## RbTlAc2Te4 [R-3m]
r2SCAN+rVV10 results
calculated energy band gap: 1.8 eV

## Hf2Be4O [P-6m2]
r²SCAN results
rigidity modulus: 112.4 GPa
E-modulus: 267 GPa

## Li2FePdO4 [P2/m]
r²SCAN results
energy gain of the FM state over the most stable alternative spin configuration: -4 meV per magnetic atom

## AlBN2 [R3m], +3% biaxial strain in the (0001) plane
HSE03 results
calculated direct gap E_g,dir: 4.947 eV

## disilicon dinitride oxide [C2/c]
r2SCAN+rVV10 results
atomic volume: 13 Å³/atom
experiment: Si2ON2 (Cmc21): volume 11.76 Å³/atom (diffraction)

## Si2O(PO4)2 [I4/m]
r²SCAN results
formation energy from the elements: -2.6 eV atom⁻¹

## BeScBr [P-3m1]
r2SCAN+rVV10 results
atomic volume: 20 Å³/atom

## Ce2Mn2Cu9Zn6 [R-3m]
PBE results
site magnetic moment (max.): 3.12 μB
magnetic polarization J: 0.00 T
magnitude of the spin polarisation of the Fermi-level density of states: 0.0 %

## FeRuAl2 [Fm-3m]
LDA results
net magnetic moment μ: 0.3 Bohr magnetons per atom

## beta-TiFeH [Pmma]
PBEsol+DMFT at 600 K with a fixed double counting, paramagnetic results
band gap of the paramagnetic state from DMFT: 0.0 eV
mass renormalisation factor within DMFT: 1.8
DMFT electronic specific heat coefficient per formula unit: 9.6 mJ/(mol K²)
instantaneous on-site magnetic moment m_inst (DMFT): 1.78 μB
long-lived local magnetic moment (DMFT): 0.6 μB

## Ag3Fe5O9 [Cm]
r²SCAN results
formation energy from the elements: -1.2 eV atom⁻¹

## β1-trinickel silicide
PBEsol results
bulk elastic modulus: 239 GPa

## MgMn4O8 [P-1]
r2SCAN+U results
site magnetic moment (max.): 3.30 μB
magnetic polarization J: 0.00 T
energy gain of the FM state over the most stable alternative spin configuration: -22 meV per magnetic atom

## CeReFeB6 [Pmmm]
r²SCAN results
rigidity modulus: 182 GPa
E-modulus: 437 GPa

## In2GaAs3 [Cm]
PBEsol results
remark: doubtful: it relaxed to a cell whose proportions differ from the given one's by over 8%
calculated energy band gap: 0.0 eV

## HoHg [Pm-3m]
r²SCAN results
formation energy from the elements: -0.6 eV atom⁻¹

## CaSn3F8 [Ia-3]
HSE06 results
calculated energy band gap: 4.7 eV

## RbKCu2F6 [P4/nbm]
r²SCAN results
formation energy from the elements: -2.4 eV atom⁻¹

## InSc2AlN4 [P2/m]
PBE results
wavenumber of the lowest-lying optical phonon at the Brillouin zone centre (negative if imaginary): 132.2 cm⁻¹
average high-frequency dielectric constant: 8.517
mean long-wavelength refractive index: 2.918

## VCoP [Pnma]
r²SCAN results
site magnetic moment (max.): 1.23 μB
magnetic polarization J: 0.00 T
magnitude of the spin polarisation of the Fermi-level density of states: 0.0 %
energy gain of the FM state over the most stable alternative spin configuration: -32.6 meV per magnetic atom

## Li2TiBr6 [P-31m]
HSE06 results
calculated minimum direct energy gap: 2.61 eV

## RbBaAs [F-43m]
r2SCAN+rVV10 results
crystallographic density D_x: 4.01 g cm⁻³
energy above the lowest-energy combination of other phases: 93 meV atom⁻¹
E_coh: 2.94 eV atom⁻¹

## RbLiP2S6 [C2]
r²SCAN results
crystallographic density D_x: 2.11 g cm⁻³
energy above the lowest-energy combination of other phases: 57 meV atom⁻¹
E_coh: 3.38 eV atom⁻¹

## Tl2AgSbSe4 [I-42m]
r2SCAN+rVV10 results
rigidity modulus: 12 GPa
E-modulus: 31 GPa

## NaAsCO [R3m]
LDA results
formation energy from the elements: -0.3 eV atom⁻¹

## NiTiO3 [R3c]
r²SCAN results
maximum altermagnetic spin splitting: 0.12 eV
altermagnetic (AM) stabilisation energy ΔE = min(E_non-AM) − min(E_AM): 4.3 meV per magnetic atom

## caesium lead bromide [P63/mmc]
r2SCAN+rVV10 results
crystallographic density D_x: 4.96 g cm⁻³
energy above the lowest-energy combination of other phases: 45 meV atom⁻¹
E_coh: 3.11 eV atom⁻¹
experiment: CsPbBr3 (orthorhombic, Pnma): density 4.87 g/cm³ (300 K)

## antifluorite dimagnesium stannide [Fm-3m], (001) in-plane biaxial strain of -1.5%
PET-MAD-S 1.6 (machine-learned potential) results
remark: without LO-TO splitting
highest Γ-point phonon frequency: 234 cm⁻¹
experiment: unstrained Mg2Sn (antifluorite, Fm-3m): highest zone-centre phonon 221 cm⁻¹ (ceramic, 300 K, Raman spectroscopy)

## Ca3MgS4 [Pm-3m]
PBEsol results
hole effective mass (harmonic mean over directions): 0.443 m0
largest normal-mode wavenumber at the simulation cell's Brillouin-zone center: 284.9 cm⁻¹
E_mix (ref. CaS and MgS, both Fm-3m): 48.32 meV atom⁻¹

## O3-NaRhO2, (0001) in-plane biaxial strain of -1.5%
PBEsol results
length of lattice vector a: 3.075 angstrom
length of lattice vector c: 15.45 angstrom
crystallographic density D_x: 6.218 g cm⁻³
mean nearest-neighbour (NN) spacing: 2.127 angstrom
minimum distance from O to its nearest neighbors: 2.051 angstrom
longest O–X distance (X = first-shell neighbor): 2.051 angstrom
experiment: unstrained NaRhO2 (R-3m): a = 3.097, c = 15.527 Å (diffraction)

## Y2B [R-3m]
LDA results
atomic volume: 23 Å³/atom

## KCd4P3 [R-3m]
HSE06 results
atomic volume: 25 Å³/atom
experiment: volume 24.20 Å³/atom (200 K, diffraction)